TiW2Ta (Pmmm); PBEsol; density of electronic states g(E) within roughly 0.2 eV on either side of the Fermi level 1.185 states/eV per atom; average Fermi velocity 4.713 10⁵ m/s; modulus of rigidity (Hill average) 68.37 GPa; E_VRH 187.0 GPa; ν (Hill average) 0.368; longitudinal wave velocity of the polycrystalline aggregate 4.606 km s⁻¹
NaScSe2 (R-3m); HSEsol; enthalpy of formation -1.81 eV/atom
Ra2WO5 (Pna21), temperature: 300; Boltzmann equation in r2SCAN; Tr(κ_L)/3 (r2SCAN, T = 300 K) 1.32 W/m·K; minimum over directions of the lattice thermal conductivity κ_l at 300 K from r2SCAN Boltzmann transport 0.94 W/m·K; max/min LTC anisotropy at 300 K (DFT-r2SCAN + BTE) 2.09; mean relative phonon linewidth at 300 K (BTE, r2SCAN) 3.5 %; relative coherence contribution to the lattice thermal conductivity at 300 K (BTE, r2SCAN) 25 %
NiMnLiSi (P-3m1); r2SCAN; cell volume per atom 13.8 A^3/atom
Co2LiSi (Fm-3m); PBEsol; enthalpy of formation -0.46 eV/atom
copper; MEAM (force field); cell volume per atom 11.8 A^3/atom; vs lab value: volume 11.81 Å³/atom (diffraction)
AlMn4 (P213); r2SCAN; net magnetic moment μ 0.00 μB per atom
cubic aluminum monophosphide; GW (G0W0 from PBEsol); calculated E_g^dir 4.143 eV; vs lab value: smallest direct gap 3.56 eV (300 K)
mawbyite (PbFe2As2O10H2); r2SCAN+U; largest local moment 3.99 Bohr magnetons; volume magnetization μ_0M 0.00 T; FM stabilisation energy against the most favourable competing order -30 meV per magnetic atom
Cs2GeSi (C2/c); r2SCAN; enthalpy of formation -0.23 eV/atom
AlWTiC (P-6m2); PET-OMAD-S (machine-learned potential); enthalpy of formation -0.49 eV/atom
chlorine oxytrifluoride (P21/m); r2SCAN+rVV10; ρ 2.56 g/cc; ΔE vs. competing phases 23 meV atom⁻¹; atomisation energy per atom 1.94 eV/atom